{"compound": "spinel cobaltosic oxide", "method": "rev-vdW-DF2", "elastic constant C33 [GPa]": 309, "elastic constant C44 [GPa]": 90.0, "elastic constant C66 [GPa]": 90.0}
{"compound": "Cr2O3", "space_group": "R-3c", "method": "r2SCAN", "elastic constant C33 [GPa]": 357, "elastic constant C66 [GPa]": 108, "lab value": "C33 = 362 GPa (eskolaite, 298 K)"}
{"compound": "orthorhombic CaZn2", "space_group": "Imma, #74", "method": "vdW-DF3-opt2", "elastic constant C33 [GPa]": 71.8, "elastic constant C44 [GPa]": 22.4, "elastic constant C66 [GPa]": 16.6}
{"compound": "chalcopyrite silver gallium ditelluride", "method": "r2SCAN", "elastic constant C33 [GPa]": 59.00, "elastic constant C44 [GPa]": 24.76, "Poisson's ratio (Hill average)": 0.328, "longitudinal speed of sound in a polycrystal [km/s]": 3.473, "transverse speed of sound in a polycrystal [km/s]": 1.758, "elastic Debye temperature [K]": 187.5, "lab value": "longitudinal speed of sound = 2.99 km/s, Debye temperature = 212 K (chalcopyrite)"}
{"compound": "tetragonal Hg2S4Si", "space_group": "I-42m, #121", "method": "PBEsol", "elastic constant C33 [GPa]": 51.14, "elastic constant C44 [GPa]": 23.74, "Poisson's ratio (Hill average)": 0.315, "longitudinal speed of sound in a polycrystal [km/s]": 3.164, "transverse speed of sound in a polycrystal [km/s]": 1.643, "elastic Debye temperature [K]": 189.6}
{"compound": "Hf2PtS6", "space_group": "P-3m1", "method": "rev-vdW-DF2", "elastic constant C33 [GPa]": 37.38, "elastic constant C44 [GPa]": 14.46, "Poisson's ratio (Hill average)": 0.214, "hole mass (harmonic mean over directions) [m_e]": 0.908}
{"compound": "Cu3Ir4Sn2", "space_group": "P-3m1", "method": "PBEsol", "elastic constant C33 [GPa]": 309.1, "elastic constant C44 [GPa]": 39.07, "Poisson's ratio (Hill average)": 0.417, "longitudinal speed of sound in a polycrystal [km/s]": 4.247, "transverse speed of sound in a polycrystal [km/s]": 1.604, "elastic Debye temperature [K]": 222.2}